DFT results

r2SCAN meta-GGA run on monoclinic Ba3Sn4P6 [P21/m] finished: net magnetic moment μ = 0.00 μB/atom
HSE06 hybrid DFT run on BaPtTe [P63/mmc] finished: calculated band gap = 0.00 eV
HSE06 hybrid DFT run on CuAl0.633Sc0.367O2 [R-3m], random solid solution finished: calculated Eg^SOC = 3.56 eV, calculated smallest direct gap = 3.76 eV, calculated Eg bowing factor = 0.71 eV
r2SCAN with HSE06 band edges run on tetragonal PbTiO3 [P4mm], interstitial Fe, in the growth that favours it most (remark: further charges may be stable) finished: defect formation energy of the +4 charge state for EF at the valence band edge = -3.48 eV, defect formation energy of the +3 charge state for EF at the valence band edge = -3.20 eV, defect formation energy of the +2 charge state for EF at the valence band edge = -1.81 eV, defect formation energy of the +1 charge state for EF at the valence band edge = 0.39 eV, defect formation energy of the 0 charge state for EF at the valence band edge = 2.95 eV
r2SCAN with HSE06 band edges run on Cd on AlSb(110) (remark: this method failed a lab check: a barrier's change between two contacts on one III–V crystal; this method failed a lab check: a barrier's change between two nitrides or other such compounds on Si or Ge) finished: n-SBH = 1.19 eV, p-SBH = 0.38 eV
r2SCAN+rVV10 run on monoclinic NiAsTe4 [P2/m] finished: average QTAIM charge of Ni = 0.13 e, average QTAIM charge of As = 0.09 e, average QTAIM charge of Te = -0.05 e
HSE06 hybrid DFT run on FeGa3 [P42/mnm] finished: calculated band gap = 0.97 eV
r2SCAN meta-GGA run on triclinic Ce4Mo4Al7C3 [P-1] finished: average QTAIM atomic volume of Ce = 20.7 Å3, average QTAIM atomic volume of Mo = 15.9 Å3, average QTAIM atomic volume of Al = 18.9 Å3, average QTAIM atomic volume of C = 10.6 Å3
r2SCAN meta-GGA run on CdBe3Te4 [I-42m] finished: calculated smallest direct gap = 2.46 eV
r2SCAN meta-GGA run on Pb5(AsO4)3Cl [P63/m] finished: calculated band gap = 3.57 eV
DFT (PBEsol) run on monoclinic Ca2FeSbO6 [P21/c], neutral antisite Sb on the Fe sublattice, 40-atom cell (remark: not the ground state) finished: total spin moment per cell = 13.07 Bohr magnetons, maximum spin magnetic moment on a single atom = 3.611 Bohr magnetons
r2SCAN, from the Fermi surface run on hexagonal BaAuZn [P63/mmc] finished: ⟨ħω_p⟩ = 4.83 eV
r2SCAN meta-GGA run on orthorhombic Zn3Sn2O7 [Cmc21], at 300 K finished: lattice thermal conductivity κL = 5.9 W/(m K), lattice thermal conductivity κ_pure of isotopically pure material = 6.0 W/(m K), phonon thermal conductivity κph in grains of size 100 nm = 3.6 W/(m K), thermal diffusivity of the lattice = 2.0 mm²/s, isochoric volumetric heat capacity = 2.92 MJ/(m³ K), heat-capacity-weighted anharmonic linewidth (% of frequency) = 2.1
MS-B86bl run on hexagonal Pd4Co5Ni [P-6m2] (remark: doubtful: it includes the strain energy of another functional's geometry) finished: formation energy = 0.04 eV per atom
r2SCAN meta-GGA run on LaAg2Sn2 [P21/m] finished: resistivity–mean free path product along the worst axis = 29.3 ×10⁻¹⁶ Ω m²
r2SCAN meta-GGA run on monoclinic germanium(IV) oxide [Cc] finished: mean atomic volume = 16.2 Å³ per atom; vs experiment: GeO2 (P42/mnm): volume 9.21 Å³/atom (diffraction)
r2SCAN meta-GGA run on Mg8Zn2Al [Immm] finished: CIELAB lightness L* = 93, CIELAB a* = 0.00, b* coordinate in CIELAB colour space = -1, chroma (C*ab) = 1
PBEsol+DMFT run on orthorhombic Cr3Ni5 [Cmmm] finished: max. long-lived d moment (PM state) = 1.389 Bohr magnetons, largest instantaneous d-electron local moment = 2.454 Bohr magnetons, quasiparticle mass enhancement = 2.159
r2SCAN meta-GGA run on NdAl3(BO3)4 [R32] (remark: signs depend on the cell's orientation) finished: Pockels coefficient r11 = 1.45 pm/V, Pockels coefficient r41 = 0.09 pm/V
r2SCAN+D3(BJ) run on rhombohedral Bi2Te3 [R-3m], at 1.5 GPa finished: min. optical phonon freq. at Γ (imag. as negative) = 41.79 cm^-1, lattice thermal conductivity (κxx + κyy + κzz)/3 at 300 K = 2.128 W/(m K), lattice thermal conductivity perpendicular to the c axis at 300 K = 2.564 W/(m K), κL along the c axis at 300 K = 1.254 W/(m K), isotropic average of the lattice thermal conductivity tensor at 300 K in the absence of isotopic disorder = 2.146 W/(m K); vs experiment: Bi2Te3 (R-3m): thermal conductivity 2 W/(m K) (single crystal, 2.3e+19 carriers per cm³, in the basal plane, 300 K, n-type); Bi2Te3 (R-3m) at ambient pressure: thermal conductivity 3 W/(m K), thermal conductivity 1.01 W/(m K) (single crystal, along c, lattice part)
r2SCAN meta-GGA run on Nb3Au2 [I4/mmm], at 600 K finished: median mean free path of heat carriers = 12 nm, median velocity of the phonons responsible for heat conduction = 1.9 km/s, median heat-carrier lifetime = 6.8 ps
r2SCAN+rVV10 run on cubic GaN(110) covered by CaMg2N2(0001) finished: ideal work of separation = 1.87 J m⁻², shortest nearest-neighbor distance across the interface = 1.99 Å, interface dipole potential step ΔV = -2.36 eV
DFT (PBEsol) run on tetragonal ordered Cd0.8Hg0.2Se [I-4m2], (100) face, 4.3 Å film finished: VBM depth below vacuum = 5.61 eV
r2SCAN meta-GGA run on Fe3GaAl2 [P4/mmm] (remark: doubtful) finished: net magnetic moment μ = 0.39 μB/atom
r2SCAN+rVV10 shifted to the HSE06 gap run on GeAsP [P1] finished: calculated onset energy in excess of the band gap Eg = 0.34 eV, lowest photon energy with direct absorption coefficient α_dir ≥ 10 μm⁻¹ = 1.98 eV, direct-transition absorption coefficient α(589 nm) = 13 per μm, ideal solar conversion efficiency of a 0.5 micron thick PV cell without phonon-assisted absorption = 21.4 %
r2SCAN+rVV10 run on Si(110) covered by SrH2(100) finished: ideal work of separation = 1.72 J m⁻², shortest nearest-neighbor distance across the interface = 1.54 Å, interface dipole potential step ΔV = -1.67 eV
r2SCAN meta-GGA run on orthorhombic La3Cu4Si4 [Immm] finished: average QTAIM atomic volume of La = 20.9 Å3, average QTAIM atomic volume of Cu = 15.3 Å3, average QTAIM atomic volume of Si = 21.6 Å3
r2SCAN meta-GGA run on hexagonal gallium sesquioxide [P63/mmc], at 300 K finished: lattice thermal conductivity κL = 6.2 W/(m K), lattice thermal conductivity κ_pure of isotopically pure material = 6.2 W/(m K), phonon thermal conductivity κph in grains of size 100 nm = 5.0 W/(m K), thermal diffusivity of the lattice = 2.0 mm²/s, isochoric volumetric heat capacity = 3.04 MJ/(m³ K), heat-capacity-weighted anharmonic linewidth (% of frequency) = 4.2; vs experiment: Ga2O3 (β, C2/m): thermal conductivity 21 W/(m K)
r2SCAN meta-GGA run on tetragonal CeMnIrSi2 [I-4m2] finished: Drude plasma frequency = 1.78 eV, square root of the mean-square Fermi velocity = 1.75 ×10⁵ m/s, figure of merit ρ0λ = 29.8 ×10⁻¹⁶ Ω m², lowest free-carrier plasma energy = 1.70 eV, plasma frequency along the direction where it is highest = 1.94 eV, ρλ along the most favorable axis = 28.8 ×10⁻¹⁶ Ω m²
r2SCAN meta-GGA run on orthorhombic Al2AmS4 [Cccm] finished: electron density-of-states effective mass = 0.41 m0, NC (300 K) = 6.6e+18 per cm³, energy separation to the next conduction band of the same spin = 0.33 eV, separation between Ec↑ and Ec↓ = 0.55 eV, valence-band hole effective mass = 25 m0, hole density-of-states effective mass = 12 m0
r2SCAN meta-GGA run on tetragonal Ca4As2S [I-42d], at 600 K finished: median mean free path of heat carriers = 3.6 nm, median velocity of the phonons responsible for heat conduction = 2.4 km/s, median heat-carrier lifetime = 1.4 ps
r2SCAN meta-GGA run on W5Si3-type Cr5Si3 finished: volume-normalised absorption cross-section of a small spherical particle in water over 400–700 nm = 12 μm²/μm³, volume-normalised absorption cross-section of a small spherical particle in water over 700–1350 nm = 3.5 μm²/μm³